First-principles data

With DFT (PBEsol), we obtain for the Ir-Zn compound Ir5Zn3 in Cmmm, #65 a mean nearest-neighbour (NN) spacing of 2.660 Å, a cell length a of 7.399 Å, a b of 7.821 Å, a c of 3.831 Å and an average of the 12 shortest interatomic distances from the Ir site of 2.697 Å.
Calculations on the InBa2O3F (1 0 0) surface in P4/nmm, #129 (terminated by InBa2O3F over InBa2O3F) with r2SCAN meta-GGA yield a computed surface band gap of 1.73 eV.
With r2SCAN meta-GGA, we obtain for Cr3Se3S in Cm, #8 (300 K) a wavenumber below which modes carry 50% of the heat in a polycrystal with 100 nm grains of 76 cm⁻¹ and a wavenumber below which modes carry 90% of the heat in a polycrystal with 100 nm grains of 141 cm⁻¹.
With r²SCAN with HSE06 band edges, we obtain for interstitial oxygen (O_i) in M-Ta3LiO8 (optimal growth conditions for forming the defect) a midgap formation energy of 2.85 eV.
With r²SCAN+rVV10, we obtain for CuSe3I in R-3m, #166 an energy separation ΔE to the next valence band of 0.00 eV.
Calculations on the (1 0 0) face of Cu(CO)(HF)(BF4) in P21/m, #11 with r²SCAN+U+rVV10 yield a surface formation energy of 0.09 J/m^2.
With BLYP, we obtain for Rh substituting for Ni in wolframite-type NiMoO4 in P2/c (1 in 4) (remark: not the ground state; doubtful: it includes the strain energy of another functional's geometry) a substitutional energy of 0.54 eV.
Calculations on full-Heusler SnMnCo2 with PBE+D3 yield a net spin moment of 1.25 Bohr magnetons per atom. Measurements on it find a net moment of 1.26 μB/atom (at 5 K, by SQUID magnetometry, on a polycrystal).
With r2SCAN meta-GGA, we obtain for tantalum dioxide in I41/a, #88 a cohesive energy per atom with spin-orbit coupling (SOC) of 7.24 eV per atom.
Calculations on InV3O8 (indium vanadium oxide) in P1, #1 with r²SCAN+U and HSE06 (remark: signs depend on the cell's orientation) yield a piezoelectric constant e11 of -1.32 C/m², a piezoelectric constant e12 of -0.10 C/m², a piezoelectric constant e13 of 0.21 C/m², a piezoelectric constant e14 of 0.00 C/m², a piezoelectric constant e15 of 0.24 C/m² and a piezoelectric constant e16 of 0.13 C/m².
Calculations on cesium cobaltinitrite in Fm-3, #202 with r²SCAN+U yield an elastic constant C11 of 43.4 GPa, an elastic constant C12 of 9.0 GPa and an elastic constant C44 of 7.6 GPa.
Calculations on the Na0.5K0.5SbO3–BaTiO3 heterointerface grown on Na0.5K0.5SbO3(001) with a dielectric-dependent hybrid+SOC (remark: this method failed a lab check: barrier for electrons) yield a conduction-band offset (BaTiO3 minus Na0.5K0.5SbO3) of 1.571 eV.
Calculations on CmCuZnP2 in P3m1 with r2SCAN meta-GGA yield a N_6d(EF) of curium in states/(eV·Cm atom) of 0.075, a N_5f(EF) of curium in states/(eV·Cm atom) of 0.004, a Cu-3d N(EF) per eV per Cu atom of 0.022, a Zn-3d N(EF) per eV per Zn atom of 0.001 and a P-3p N(EF) per eV per P atom of 0.031.
Calculations on RhCdTeO6 in P-31c, #163 with r2SCAN meta-GGA yield an energy above the ground-state hull of 19 meV atom⁻¹, an atomisation energy per atom of 3.96 eV per atom, a crystal density of 6.52 g/cm3 and a ΔEf with SOC of -1.086 eV per atom.
With HSE06 hybrid DFT, we obtain for ZnTe in P63mc an electronic part of the relative permittivity (εel) of 7.31, a refractive index of 2.70, a refractive index anisotropy (Δn) of 0.006, a reflectance R (hν < Eg) of 0.211 and a high-frequency polarizability α∞ of 9.09 Å³ per formula unit. As measured, ZnTe (F-43m) has an electronic permittivity of 7.3 (optical dielectric constant). As measured, ZnTe (zincblende, F-43m) has a refractive index of 2.8 (at 1030 nm).
Calculations on C14H8N2 in C2/c, #15 with r²SCAN+rVV10 yield a me* (DOS) of 5.4 m0, a conduction band effective density of states Nc at room temperature of 3.1e+20 cm⁻³, an energy difference between the first and second conduction bands of 0.00 eV, a hole mass of 2.5 m0, a hole DOS effective mass of 4.1 m0 and a valence band effective density of states Nv at room temperature of 2.1e+20 cm⁻³.